{"formula": "CoRhMnGe (LiMgPdSn-type (Y-type) cubic Heusler, F-43m, Z = 4, 300 K, powder XRD)", "source": "measured", "unit-cell volume [Å³]": 204.3}
{"formula": "Cu2ZnSnS4 (I-4, Z = 2)", "source": "measured", "unit-cell volume [Å³]": 322.9}
{"formula": "LiMn2O4 (spinel, Fd-3m, Z = 8, 298 K)", "source": "measured", "unit-cell volume [Å³]": 556.4}
{"formula": "LiYbS2 (α-NaFeO2 type, R-3m, hexagonal axes, 12 atoms per cell, X-ray diffraction)", "source": "measured", "unit-cell volume [Å³]": 237}